DFT results

orthorhombic BaSi₂ [Pnma], temperature: 300
functional: r2SCAN
r2SCAN Boltzmann-transport lattice thermal conductivity κl along the best-conducting direction at room temperature: 1.58 W m⁻¹ K⁻¹
mean κ_lat at room temperature with no phonon–isotope scattering (r2SCAN phonon BTE): 1.45 W m⁻¹ K⁻¹
4ph scattering rate Γ_4ph normalised by the total rate for heat-carrying modes at room temperature (BTE with r2SCAN force constants): 5.1 %
phonon mean-free-path at a normalised accumulated thermal conductivity of 0.5 at room temperature (Peierls–Boltzmann equation, r²SCAN): 34.3 nm
lattice thermal conductivity along the a axis at room temperature from the Boltzmann transport equation with r2SCAN: 1.31 W m⁻¹ K⁻¹
κ_lat,b (300 K, BTE, r2SCAN): 1.58 W m⁻¹ K⁻¹
observed: thermal conductivity 1.55 W/(m K) (293 K)

Sc₂SiTe [I4₁/amd], temperature: 300
functional: r2SCAN
remark: without scattering by electrons; metallic, and in good metals electrons carry most of the heat; the lattice part leaves out scattering by electrons, so may be too high
r2SCAN Boltzmann-transport lattice thermal conductivity κl along the best-conducting direction at room temperature: 12.45 W m⁻¹ K⁻¹
mean κ_lat at room temperature with no phonon–isotope scattering (r2SCAN phonon BTE): 11.02 W m⁻¹ K⁻¹
lattice thermal conductivity along the a axis at room temperature from the Boltzmann transport equation with r2SCAN: 12.45 W m⁻¹ K⁻¹
κ_lat,b (300 K, BTE, r2SCAN): 12.45 W m⁻¹ K⁻¹
r2SCAN BTE lattice thermal conductivity along c at room temperature: 7.29 W m⁻¹ K⁻¹

SnGa₄Sb₂Te [I4̄2m]
functional: r2SCAN
r2SCAN Boltzmann-transport lattice thermal conductivity κl along the best-conducting direction at room temperature: 14.06 W m⁻¹ K⁻¹
r2SCAN gain in phonon thermal conductivity at room temperature with all elements monoisotopic: 1.96 %

VErO₄ [I4₁/a]
functional: r2SCAN
r2SCAN Boltzmann-transport lattice thermal conductivity κl along the best-conducting direction at room temperature: 7.00 W m⁻¹ K⁻¹

TaAgCs₂Te₄ [Fddd]
functional: r2SCAN+rVV10
r2SCAN Boltzmann-transport lattice thermal conductivity κl along the best-conducting direction at room temperature: 0.68 W m⁻¹ K⁻¹

TiYO₃F [C2/m]
functional: r2SCAN
r2SCAN Boltzmann-transport lattice thermal conductivity κl along the best-conducting direction at room temperature: 6.10 W m⁻¹ K⁻¹

orthorhombic ZnGeN₂, temperature: 300
functional: r2SCAN
r2SCAN Boltzmann-transport lattice thermal conductivity κl along the best-conducting direction at room temperature: 66.72 W m⁻¹ K⁻¹
mean κ_lat at room temperature with no phonon–isotope scattering (r2SCAN phonon BTE): 68.91 W m⁻¹ K⁻¹
4ph scattering rate Γ_4ph normalised by the total rate for heat-carrying modes at room temperature (BTE with r2SCAN force constants): 3.5 %
phonon mean-free-path at a normalised accumulated thermal conductivity of 0.5 at room temperature (Peierls–Boltzmann equation, r²SCAN): 462.8 nm
lattice thermal conductivity along the a axis at room temperature from the Boltzmann transport equation with r2SCAN: 61.66 W m⁻¹ K⁻¹
κ_lat,b (300 K, BTE, r2SCAN): 63.24 W m⁻¹ K⁻¹

Al₂CaSb₂ [R3̄m], temperature: 300
functional: r2SCAN+rVV10
r2SCAN Boltzmann-transport lattice thermal conductivity κl along the best-conducting direction at room temperature: 10.54 W m⁻¹ K⁻¹
mean κ_lat at room temperature with no phonon–isotope scattering (r2SCAN phonon BTE): 10.42 W m⁻¹ K⁻¹
4ph scattering rate Γ_4ph normalised by the total rate for heat-carrying modes at room temperature (BTE with r2SCAN force constants): 12.6 %
phonon mean-free-path at a normalised accumulated thermal conductivity of 0.5 at room temperature (Peierls–Boltzmann equation, r²SCAN): 51.1 nm
lattice thermal conductivity along the a axis at room temperature from the Boltzmann transport equation with r2SCAN: 10.54 W m⁻¹ K⁻¹
κ_lat,b (300 K, BTE, r2SCAN): 10.54 W m⁻¹ K⁻¹

Ba2TeI2 [P-3m1]
functional: r2SCAN+rVV10
r2SCAN Boltzmann-transport lattice thermal conductivity κl along the best-conducting direction at room temperature: 1.11 W m⁻¹ K⁻¹

Cd2SiS4 [I-4], temperature: 300
functional: r2SCAN+rVV10
r2SCAN Boltzmann-transport lattice thermal conductivity κl along the best-conducting direction at room temperature: 5.21 W m⁻¹ K⁻¹
mean κ_lat at room temperature with no phonon–isotope scattering (r2SCAN phonon BTE): 4.81 W m⁻¹ K⁻¹
4ph scattering rate Γ_4ph normalised by the total rate for heat-carrying modes at room temperature (BTE with r2SCAN force constants): 10.6 %
phonon mean-free-path at a normalised accumulated thermal conductivity of 0.5 at room temperature (Peierls–Boltzmann equation, r²SCAN): 124.6 nm
lattice thermal conductivity along the a axis at room temperature from the Boltzmann transport equation with r2SCAN: 5.21 W m⁻¹ K⁻¹
κ_lat,b (300 K, BTE, r2SCAN): 5.21 W m⁻¹ K⁻¹

wurtzite InP [P63mc], temperature: 300, grain: 2
functional: r2SCAN+rVV10
r2SCAN Boltzmann-transport lattice thermal conductivity κl along the best-conducting direction at room temperature: 59.84 W m⁻¹ K⁻¹
mean κ_lat at room temperature with no phonon–isotope scattering (r2SCAN phonon BTE): 58.62 W m⁻¹ K⁻¹
4ph scattering rate Γ_4ph normalised by the total rate for heat-carrying modes at room temperature (BTE with r2SCAN force constants): 32.4 %
phonon mean-free-path at a normalised accumulated thermal conductivity of 0.5 at room temperature (Peierls–Boltzmann equation, r²SCAN): 554.1 nm
lattice thermal conductivity along the a axis at room temperature from the Boltzmann transport equation with r2SCAN: 57.46 W m⁻¹ K⁻¹
κ_lat,b (300 K, BTE, r2SCAN): 57.46 W m⁻¹ K⁻¹
observed: InP (F-43m): thermal conductivity 68 W/(m K) (300 K, handbook value)

RuZrTe [F4̄3m], temperature: 300
functional: r2SCAN
r2SCAN Boltzmann-transport lattice thermal conductivity κl along the best-conducting direction at room temperature: 18.62 W m⁻¹ K⁻¹
mean κ_lat at room temperature with no phonon–isotope scattering (r2SCAN phonon BTE): 20.49 W m⁻¹ K⁻¹
4ph scattering rate Γ_4ph normalised by the total rate for heat-carrying modes at room temperature (BTE with r2SCAN force constants): 4.4 %
phonon mean-free-path at a normalised accumulated thermal conductivity of 0.5 at room temperature (Peierls–Boltzmann equation, r²SCAN): 54.4 nm
lattice thermal conductivity along the a axis at room temperature from the Boltzmann transport equation with r2SCAN: 18.62 W m⁻¹ K⁻¹
κ_lat,b (300 K, BTE, r2SCAN): 18.62 W m⁻¹ K⁻¹

Pt₃SeS₂ [P4₂/mmc], temperature: 300
functional: r2SCAN
r2SCAN Boltzmann-transport lattice thermal conductivity κl along the best-conducting direction at room temperature: 48.92 W m⁻¹ K⁻¹
mean κ_lat at room temperature with no phonon–isotope scattering (r2SCAN phonon BTE): 44.51 W m⁻¹ K⁻¹
4ph scattering rate Γ_4ph normalised by the total rate for heat-carrying modes at room temperature (BTE with r2SCAN force constants): 7.1 %
phonon mean-free-path at a normalised accumulated thermal conductivity of 0.5 at room temperature (Peierls–Boltzmann equation, r²SCAN): 171.1 nm
lattice thermal conductivity along the a axis at room temperature from the Boltzmann transport equation with r2SCAN: 48.92 W m⁻¹ K⁻¹
κ_lat,b (300 K, BTE, r2SCAN): 48.92 W m⁻¹ K⁻¹